crystal  symmetry  measured  functional  result
Ba2Mg4CoPt  Pm  -  PBEsol+DMFT  γ$_{el}$ 21.584 mJ/(mol K²)
VSn$_{2}$PtS$_{8}$  P$\bar{3}$m1, trigonal  -  PBEsol+DMFT  γ$_{el}$ 47.52 mJ/(mol K²)
double perovskite Sr$_{2}$YOsO$_{6}$  -  -  DFT (r2SCAN)  phonon contribution to the entropy (T = 50 K) 17 J/(mol K); phonon contribution to the entropy (T = 100 K) 64 J/(mol K); phonon contribution to the entropy (T = 200 K) 157 J/(mol K); phonon contribution to the entropy (T = 298 K) 232 J/(mol K); phonon contribution to the entropy (T = 600 K) 387 J/(mol K); phonon contribution to the entropy (T = 1000 K) 509 J/(mol K)
Ca$_{2}$AuZn$_{3}$Ge$_{4}$  P$\bar{4}$m2, tetragonal  -  DFT (r2SCAN)  energy above the convex hull 57 meV per atom; cohesive energy 3.14 eV/atom; density of states at the Fermi level 0.26 per eV per atom; unrenormalized Sommerfeld coefficient γ$_{0}$ 6.0 mJ/(mol K²); mass density 6.54 g/cc; SOC-corrected formation energy -0.391 eV/atom
Mo  Im-3m  standard entropy = 6.83 cal/(mol K) (298 K, low-temperature calorimetry)  DFT (r2SCAN)  phonon contribution to the entropy (T = 50 K) 1.2 J/(mol K); phonon contribution to the entropy (T = 100 K) 7.1 J/(mol K); phonon contribution to the entropy (T = 200 K) 19.5 J/(mol K); phonon contribution to the entropy (T = 298 K) 28.4 J/(mol K); phonon contribution to the entropy (T = 600 K) 45.1 J/(mol K); phonon contribution to the entropy (T = 1000 K) 57.7 J/(mol K)
alpha-BiB$_{3}$O$_{6}$  -  linear thermal expansion coefficient = 50.4 10⁻⁶/K (along b, 298.15 to 572.65 K, principal coefficient α2), heat capacity = 169 J/(mol K) (323 K)  DFT-PBEsol  wavenumber of the lowest-lying optical phonon at the Brillouin zone centre (negative if imaginary) 125.7 cm⁻¹; isotropically averaged linear thermal expansion coefficient (TEC) at room temperature 15.41 ppm/K; heat-capacity-weighted average of the mode Grüneisen parameters at room temperature 0.453; heat capacity at constant pressure (300 K) 145.0 J/(mol K); S at 298.15 K 156.3 J/(mol K)
Na3Co(NO2)6  R-3  -  r²SCAN+U  phonon contribution to the entropy (T = 50 K) 40 J/(mol K); phonon contribution to the entropy (T = 100 K) 134 J/(mol K); phonon contribution to the entropy (T = 200 K) 308 J/(mol K); phonon contribution to the entropy (T = 298 K) 442 J/(mol K); phonon contribution to the entropy (T = 600 K) 733 J/(mol K); phonon contribution to the entropy (T = 1000 K) 981 J/(mol K)
La$_{5}$In$_{3}$  I4/mcm, tetragonal  -  DFT (r2SCAN)  energy above the convex hull 0.0 meV per atom; cohesive energy 3.90 eV/atom; density of states at the Fermi level 0.79 per eV per atom; unrenormalized Sommerfeld coefficient γ$_{0}$ 14.88 mJ/(mol K²); mass density 6.50 g/cc
OsPS  P2$_{1}$/c, monoclinic  -  DFT (r2SCAN)  constant-volume heat capacity at 50 K 6.6 J/(mol K); constant-volume heat capacity at 100 K 23.7 J/(mol K); constant-volume heat capacity at 200 K 50.1 J/(mol K); constant-volume heat capacity at 298 K 61.5 J/(mol K); constant-volume heat capacity at 600 K 71.1 J/(mol K); constant-volume heat capacity at 1000 K 73.5 J/(mol K)
Sr2NiPt3Sn4  P-4m2  -  DFT (r2SCAN)  energy above the convex hull 20 meV per atom; cohesive energy 4.58 eV/atom; density of states at the Fermi level 0.46 per eV per atom; unrenormalized Sommerfeld coefficient γ$_{0}$ 10.7 mJ/(mol K²); mass density 9.47 g/cc; SOC-corrected formation energy -0.722 eV/atom
La$_{6}$Pt$_{4}$Sn  Cmcm, orthorhombic  -  DFT (r2SCAN)  energy above the convex hull 44 meV per atom; cohesive energy 5.60 eV/atom; density of states at the Fermi level 0.59 per eV per atom; unrenormalized Sommerfeld coefficient γ$_{0}$ 15.2 mJ/(mol K²); mass density 8.73 g/cc; SOC-corrected formation energy -1.065 eV/atom
Mn₃AuN  #221  -  DFT (r2SCAN)  constant-volume heat capacity at 50 K 25.5 J/(mol K); constant-volume heat capacity at 100 K 61.0 J/(mol K); constant-volume heat capacity at 200 K 93.5 J/(mol K); constant-volume heat capacity at 298 K 107.0 J/(mol K); constant-volume heat capacity at 600 K 119.5 J/(mol K); constant-volume heat capacity at 1000 K 123.0 J/(mol K)
CsAgNpS$_{3}$  Cmcm, orthorhombic  -  r²SCAN+rVV10  phonon contribution to the entropy (T = 50 K) 37.2 J/(mol K); phonon contribution to the entropy (T = 100 K) 90.6 J/(mol K); phonon contribution to the entropy (T = 200 K) 171.0 J/(mol K); phonon contribution to the entropy (T = 298 K) 225.6 J/(mol K); phonon contribution to the entropy (T = 600 K) 327.0 J/(mol K); phonon contribution to the entropy (T = 1000 K) 402.6 J/(mol K)
Sr$_{2}$Pt$_{3}$Sn  R$\bar{3}$m, rhombohedral  -  DFT (r2SCAN)  energy above the convex hull 55 meV per atom; cohesive energy 4.87 eV/atom; density of states at the Fermi level 0.51 per eV per atom; unrenormalized Sommerfeld coefficient γ$_{0}$ 7.20 mJ/(mol K²); mass density 11.36 g/cc; SOC-corrected formation energy -0.849 eV/atom
V$_{2}$Ni$_{4}$Pt$_{3}$  P$\bar{1}$, triclinic  -  DFT (r2SCAN)  energy above the convex hull 81 meV per atom; cohesive energy 5.31 eV/atom; density of states at the Fermi level 1.01 per eV per atom; unrenormalized Sommerfeld coefficient γ$_{0}$ 21.51 mJ/(mol K²); mass density 13.46 g/cc; SOC-corrected formation energy -0.309 eV/atom
Ca$_{2}$YSc  P4mm, tetragonal  -  DFT (r2SCAN)  energy above the convex hull 104 meV per atom; cohesive energy 2.97 eV/atom; density of states at the Fermi level 0.95 per eV per atom; unrenormalized Sommerfeld coefficient γ$_{0}$ 8.96 mJ/(mol K²); mass density 2.51 g/cc